Crystal	Space group	System	measured	Functional	Remark	Result
hexagonal gallium nitride (11-20)/cubic cadmium oxide (100), lattice match 2	-	-	-	r2SCAN+rVV10	-	ideal work of separation (W_sep) 1.30 J/m2; minimum distance across the interface d_min 1.97 angstrom; interfacial dipole shift 1.56 eV
lead tetrafluoroberyllate	Pnma, no. 62	-	-	r2SCAN+rVV10	-	in-plane me* 0.79 m₀; m*_DOS (electrons) 1.3 m₀; effective DOS Nc (T = 300 K) 3.5e+19 per cm³; ΔE to next CB 0.00 eV; hole mass 3.9 m₀; in-plane hole effective mass m*h,∥ 4.4 m₀
NpAuRbSe3	Cmcm, no. 63	-	-	DFT-HSE06	-	calculated min. direct gap 1.57 eV
cesium tetrabromogallate	Pnma, no. 62	(100)-oriented surface, slab thickness = 12.2 Å	-	DFT-PBEsol	-	conduction band minimum below the vacuum level 3.36 eV
Mg3FeO4	C2/m	start: HSE06	-	spin-polarised G0W0 from HSE06 (with r2SCAN+U's spin-orbit coupling added)	-	HSE06+G0W0 band gap with spin-orbit coupling 3.81 eV; exchange splitting of the conduction band minimum from G0W0 on top of HSE06 including spin-orbit coupling 0.00 eV; HSE06+G0W0+SOC energy of the lowest empty d level relative to the conduction band minimum 0.23 eV
ReTeS	F-43m	-	-	DFT-r2SCAN	-	m*_DOS (electrons) 0.81 m₀; effective DOS Nc (T = 300 K) 1.8e+19 per cm³; ΔE to next CB 0.23 eV; hole mass 0.41 m₀; density of states effective mass of holes 0.83 m₀; Nv at 300 K 1.9e+19 per cm³
InPd2SrSi	P4/nmm, no. 129	-	-	DFT-r2SCAN	metallic, and in good metals electrons carry most of the heat	K/μ 3.16; longitudinal speed of sound 4.25 km/s; sound velocity vT (shear mode) 2.00 km/s; mean sound speed 2.25 km/s; T_Debye 245 K; minimal lattice thermal conductivity (k_min) 0.61 W/(m K)
Ca2Pd15Ag2	R-3m	-	-	DFT-r2SCAN	-	colour parameter L* 82; CIELAB a* 1; CIELAB b* (+ yellow, − blue) 6; chroma C* 6
a-GeTeSe (atomic ratio Ge:Te:Se = 18:44:38)	-	-	-	r2SCAN with HSE06's shift	a learned potential made the glass; this method failed a lab check: Tauc gap, between like materials	calculated Eg (Tauc) 0.879 eV
PtSeS	P3m1, no. 156	-	-	r2SCAN+rVV10	-	convex hull distance ΔE_hull 11 meV per atom; cohesive energy Ec 4.40 eV/atom; theoretical density 8.55 g/cc; formation energy with SOC -0.430 eV/atom
NiIBr4	C2/c, no. 15	-	-	DFT-HSE06	-	calculated bandgap Eg for a single spin orientation 2.31 eV
Sc5SiTe4	I4/m, no. 87	(001) plane strained biaxially by +4.5%	-	OFR2	-	DOS within ~0.2 eV of EF 0.644 states/eV per atom
BiBrTe/germanium monohydride vdW heterojunction	-	-	-	HSE06 with r2SCAN's spin-orbit shift	-	calculated Eg(GeH) 1.95 eV
Ru3NiSb8	P2/m, no. 10	-	-	DFT-r2SCAN	-	theoretical density 8.62 g/cc; formation energy with respect to competing phases 25 meV per atom; cohesive energy Ec 3.90 eV/atom; N(EF) 0.27 per eV per atom
a-Sn–Zn–Ge–O (20.4 at.% Sn, 15.4 at.% Zn, 2.7 at.% Ge and 61.5 at.% O)	-	-	-	DFT-r2SCAN	a learned potential made the glass	total dielectric constant (electronic + ionic) 14.437
GaAl4As4Sb	I-4m2	-	-	DFT-r2SCAN	-	average volume per atom 24.1 Å^3/atom
Rb2CsBr3	Immm, no. 71	-	-	r2SCAN+rVV10	-	effective electron mass in the a direction 0.38 m₀; effective mass of electrons along the crystallographic b axis 0.39 m₀; electron effective mass along the c axis 0.39 m₀
Au5Ca	F-43m, no. 216	-	-	PBEsol + spin-orbit coupling	-	phonon energy at which the cumulative resistivity at 77 K reaches 50% of its total 4.3 meV
CsS2AtO8	C2/m, no. 12	-	-	DFT-HSE06	-	calculated electronic band gap 3.96 eV
Cu3Au-type Ir3Hf	-	-	-	DFT-r2SCAN	-	ε2 at 0.5 eV excluding the intraband (Drude) term 49; ε2 at 0.75 eV excluding the intraband (Drude) term 29; ε2 at 1 eV excluding the intraband (Drude) term 29; ε2 at 1.25 eV excluding the intraband (Drude) term 42; ε2 at 1.5 eV excluding the intraband (Drude) term 23; ε2 at 2 eV excluding the intraband (Drude) term 21
C8H4N2O2	P21/c	-	-	r2SCAN+rVV10	-	K/μ 2.01; longitudinal speed of sound 4.05 km/s; sound velocity vT (shear mode) 2.22 km/s; mean sound speed 2.47 km/s; T_Debye 344 K; minimal lattice thermal conductivity (k_min) 1.0 W/(m K)
boron nitride	F-43m, no. 216	+2.4% (110) biaxial strain, out-of-plane dimension fixed	BN (hexagonal (layered), P63/mmc): smallest direct gap = 6.42 eV (film, 300 K, photocurrent excitation spectroscopy)	DFT-HSE06	-	calculated direct band gap 9.854 eV
IrRbSe2	R3m, no. 160	-	-	DFT (LDA)	doubtful: it includes the strain energy of another functional's geometry	ΔHf -0.62 eV/atom
WSiO5	C2/c, no. 15	-	-	DFT-r2SCAN	-	convex hull distance ΔE_hull 62 meV per atom; cohesive energy Ec 6.39 eV/atom; theoretical density 5.51 g/cc; formation energy with SOC -2.546 eV/atom